r2SCAN gives Y₃Mg₄Au₄ [Immm] an elastic stiffness C44 of 11.5 GPa, an elastic stiffness C55 of 23.5 GPa and an elastic stiffness C66 of 45.3 GPa.
r2SCAN gives Cd-site vanadium in stannite Cu₂CdSiTe₄ (substitution level 1/4) a lattice constant a of 6.145 Å, a unit-cell parameter c of 11.78 Å, an avg. dopant–NN distance (4 neighbors) of 2.728 Å and a change in average atomic volume of -0.759 %.
r2SCAN predicts that YbPtIn [P-62m] has a N(EF) of 0.88 per eV per atom.
r2SCAN gives SrVO₃Cl [Pnma] a vibrational frequency with the highest IR intensity of 289 cm^-1, an infrared intensity IIR of the strongest IR-active phonon of 1972 km/mol, a total infrared absorption intensity of 4481 km/mol and a largest ωLO among the polar modes of 1041 cm^-1.
r²SCAN+SOC predicts that TlLuSe2 [R-3m] has a r²SCAN bandgap including SOC of 1.07 eV.
LDA predicts that the (010) surface of YWN₃ [Pmc2₁] (slab thickness = 17.7 Å) has a CBM depth below vacuum of 3.9 eV.
PBEsol gives CuVN₂ [R-3m] a wavenumber of the lowest-lying optical phonon at the Brillouin zone centre (negative if imaginary) of -281.6 cm^-1.
r²SCAN+U gives MgCrBO₄ [Pnma] (at a temperature of 600 K) a lattice thermal conductivity of 9.8 W/m-K, a κ_lat without phonon-isotope scattering of 10 W/m-K, a lattice thermal conductivity at a grain size of 100 nm of 7.4 W/m-K, a lattice heat diffusivity of 2.5 mm²/s, an isochoric heat capacity Cv of 3.94 MJ/(m³ K) and a heat-capacity-weighted mean anharmonic linewidth relative to frequency (%) of 1.8.
r2SCAN predicts that the Ti host with Re solute at T = 750 K has a segregation free energy at grain boundaries (ΔF_seg) of -0.754 eV, a ΔE_seg (deepest site) of -0.812 eV and a volume change per solute atom of -4.206 Å3.
r²SCAN+rVV10 gives P63/mmc Mg(10-10) on Pnma SrCaSn(100) (remark: this method failed a lab check: work of separation) a work of interfacial separation of 0.939 J/m2.
HSE06 predicts that the (101) surface of AgPtGaO4 [Imma] (ending in Ag over 3 O, from the bulk band edges) has a surface ionization energy of 7.0 eV.
r²SCAN+rVV10 predicts that Ta5W4 [I4/mmm] has a computed E_gap of 0.0 eV.
r2SCAN predicts that Pt3Cu2 [R-3m] (at 5 GPa) has a computed E_gap of 0.0 eV.
r2SCAN predicts that Ca₂PdIn₆ [P-3m1] has a reflectance (λ = 450 nm) of 56 %, a reflectance (λ = 550 nm) of 62 %, a reflectance (λ = 633 nm) of 70 % and a reflectance (λ = 650 nm) of 71 %.
rev-vdW-DF2 predicts that PdSnS₄ [C2/m] has a formation energy of -0.4 eV/atom.
mBJ gives Sr₂NiF₆ [P-3m1] a maximum spin magnetic moment on a single atom of 1.849 μB.
r2SCAN predicts that Co2TiSi [Fm-3m] (remark: metallic, and in good metals electrons carry most of the heat) has a B/G of 1.86, a vl of 7.37 km s⁻¹, a transverse sound velocity of 4.12 km s⁻¹, a mean acoustic wave velocity of 4.59 km s⁻¹, a ΘD of 603 K and a lower limit of lattice thermal conductivity of 1.7 W/m-K.
r2SCAN predicts that ScPdPtGa [F-43m] has an average net Bader charge per Sc atom of 1.66 e, an average net Bader charge per Pd atom of -0.71 e, an average net Bader charge per Pt atom of -1.38 e and an average net Bader charge per Ga atom of 0.42 e.
r²SCAN with HSE06 band edges predicts that a native Zr interstitial (Zrᵢ) in Zr₂N₂Se [P6₃/mmc] (in the growth limit that most favours this defect) (remark: further charges may be stable) has a charge-state +4 formation energy (EF at the VB maximum) of 1.55 eV, a charge-state +3 formation energy (EF at the VB maximum) of 1.99 eV and a charge-state +2 formation energy (EF at the VB maximum) of 2.77 eV.
r2SCAN predicts that La₂Cu₃Ge₅ [Ibam] has a Re(ε) at 633 nm of -2.7 and an imaginary relative permittivity (2nk) at 633 nm of 24.
HSE06 gives MnSn₂(BO₃)₂ [C2/m] a computed E_gap of 2.7 eV.
When ZrSe0.5S1.5 (alloy, P-3m1) is measured, the surface ionisation energy is 6.74 eV ((001) face, photoemission threshold). r²SCAN+rVV10 predicts that the (40-1) surface of ordered ZrSe₀.₅S₁.₅ [C2/m] (top layer Se, then S, Zr and S, from the bulk band edges) has a surface ionization energy of 6.3 eV.
LAK gives ordered Ga₀.₅Al₀.₅N [P3m1] (P3m1 configuration, 12% heteroatomic pairs) (remark: doubtful: it includes the strain energy of another functional's geometry) a formation energy of -1.1 eV/atom.
r²SCAN+U+rVV10 gives NH₄VO(PO₄)·H₂O [P2₁] a TC of 1.9 K, a T_ord (mean field) of 5.2 K, a paramagnetic Curie–Weiss temperature of 5.2 K, a magnon energy bandwidth of 4.0 meV, a stiffness constant D in the magnon dispersion E = Dq² of 2.6 meV Å² and an exchange stiffness parameter of 0.01 pJ/m.